r2SCAN with HSE06 band edges gives Mg at the Cu position in tetragonal Sr2CuGaO3S (P4/nmm) (under the most favorable growth conditions for the defect) a formation energy with Fermi level at valence band top (charge +1) of 1.24 eV and a formation energy with Fermi level at valence band top (charge 0) of 3.28 eV.

r2SCAN+SOC predicts that electrons in monoclinic PdSe2O5 (C2/c) (remark: The undoped crystal's own electrons and holes change the coefficient by 10 μV/K or more up to 10¹⁸ per cm³ at 900 K, and the second set's often at heavier doping and lower temperature too. Those values hang on the gap, and on giving electrons and holes the same relaxation time. r2SCAN usually makes a gap too narrow. HSE06 gives these bands a gap of 2.84 eV) has a highest power factor over relaxation time (300 K) of 10 ×10¹⁰ W/(m K² s), a highest power factor over relaxation time (600 K) of 19 ×10¹⁰ W/(m K² s) and a highest power factor over relaxation time (900 K) of 23 ×10¹⁰ W/(m K² s).

r2SCAN+SOC gives electrons in tetragonal Rb3Nb(O2)4 (I-42m) a Seebeck coefficient at 600 K (doping 1e+18 per cm³) of -700 μV/K, a Seebeck coefficient at 600 K (doping 1e+19 per cm³) of -502 μV/K, a Seebeck coefficient at 600 K (doping 1e+20 per cm³) of -305 μV/K and a Seebeck coefficient at 600 K (doping 1e+21 per cm³) of -116 μV/K.

r2SCAN gives monoclinic La4PtS7 (C2/m) an elastic constant (C46) of -9.9 GPa.

r2SCAN gives cubic ScTaAl4 (F-43m) a calculated band gap with spin-orbit coupling of 0.00 eV.

LDA predicts that the neutral Ga vacancy (site 4 of 4) in monoclinic In2Ga2Se3Te (Pm) (supercell size: 32 atoms, reference: pure elements) has a formation energy of 1.7 eV.

r2SCAN+rVV10 predicts that rhombohedral Bi2Sb2Po3Se3 (R3m) has a nearest neighbours (Bi–Se) of 2.89 Å, a nearest neighbours (Sb–Po) of 3.04 Å and a nearest neighbours (Bi–Po) of 3.12 Å.

r2SCAN with HSE06 band edges predicts that O on P's site in AlSiP (P3m1) (site 1b at 1/3 2/3 0.09) has a zero phonon line (hole capture at charge 0) of 1.19 eV, a relaxation energy (hole capture at charge 0) of 0.24 eV, a mean phonon energy (hole capture at charge 0) of 36 meV, a classical barrier to nonradiative capture (hole capture at charge 0) of 0.91 eV, an emission peak if radiative (hole capture at charge 0) of 0.94 eV and an emission width at 300 K (hole capture at charge 0) of 0.28 eV.

r2SCAN predicts that rhombohedral La2HfFe9 (R-3m) has a sizes of spin moments (with spin-orbit coupling, La) of 0.37 μB, a sizes of spin moments (with spin-orbit coupling, Hf) of 0.60 μB, a sizes of spin moments (with spin-orbit coupling, Fe) of 2.65 μB and a net spin moment (with spin-orbit coupling) of 20.12 μB per formula unit.

r2SCAN gives hexagonal NiGe (0001) (P63/mmc) (Ni termination above Ge and, on the other side, Ge termination above Ni) a mean surface energy of 2.11 J/m² and a mean tensile surface stress averaged over directions of 0.1 N/m.

r2SCAN predicts that Au at the Pd position in tetragonal Ca2PdNi3As4 (P-4m2) (sublattice concentration 1/4) has a density of states within about 0.4 eV of the Fermi level of 0.507 states/eV per atom.

r2SCAN gives trigonal Zr8Sn4CN3 (P-3m1) an absorption of a small sphere in water (400 to 700 nm) of 15 μm²/μm³ and an absorption of a small sphere in water (700 to 1350 nm) of 6.4 μm²/μm³.

AM05 predicts that tetragonal NbMoW2Ru4Co8 (I4mm) has a density of states within about 0.4 eV of the Fermi level of 0.932 states/eV per atom.

r2SCAN with HSE06 band edges predicts that the O vacancy in monoclinic Ca2Ta2O7 (C2/m) (Wyckoff site 4i, x = 0.43, y = 0, z = 0.71) has a transition level above valence band (-1/-2) of 6.07 eV and a transition level below conduction band (-1/-2) of 0.18 eV.

r2SCAN predicts that cubic Rb2KAlH6 (Fm-3m) has a volume of 16 Å³ per atom.

r2SCAN predicts that Rb2CuRhCl6 (Fm-3m) has a nearest neighbours (Rh–Cl) of 2.40 Å, a nearest neighbours (Cu–Cl) of 2.48 Å and a nearest neighbours (Rb–Cl) of 3.45 Å.

r2SCAN predicts that cubic Ca3AlO (Pm-3m) has a mean Bader basin volume (Ca) of 15.0 Å³, a mean Bader basin volume (Al) of 50.8 Å³ and a mean Bader basin volume (O) of 16.4 Å³.

r2SCAN+U predicts that orthorhombic CdZnNi2F8 (Cmmm) has a distance to the next valence band of its spin of 0.09 eV.

PET-MAD-S 1.6 (machine-learned potential) predicts that orthorhombic CdZn3S4 (Amm2) (-0.8% (001) biaxial strain) has an energy relative to the unstrained cell of 0.644 meV/atom and a mean in-plane stress, positive in tension of -0.619 GPa.

r2SCAN+rVV10 gives orthorhombic YSb2 (Pnma) a states at the Fermi level per eV per atom of its element (Y 4d) of 0.52, a states at the Fermi level per eV per atom of its element (Sb 5s) of 0.039 and a states at the Fermi level per eV per atom of its element (Sb 5p) of 0.49.

r2SCAN+SOC gives holes in Sc2GeO5 (C2/c) a Seebeck coefficient at 300 K (doping 1e+18 per cm³) of 664 μV/K, a Seebeck coefficient at 300 K (doping 1e+19 per cm³) of 465 μV/K and a Seebeck coefficient at 300 K (doping 1e+20 per cm³) of 267 μV/K.

Experimentally, MgZnO2 (alloy, P63mc) has a band gap of 4.5 eV (film). GW (G₀W₀@r2SCAN) gives MgZnO2 (P-4m2) (at 1.5 GPa) a calculated band gap of 4.2 eV.

r2SCAN gives Mg2SeTe (P3m1) (remark: without LO-TO splitting) a highest zone-center phonon frequency of 296 cm⁻¹.

r2SCAN+rVV10 predicts that rhombohedral La8PTe4S3 (R-3m) has a formation energy of -2.1 eV per atom.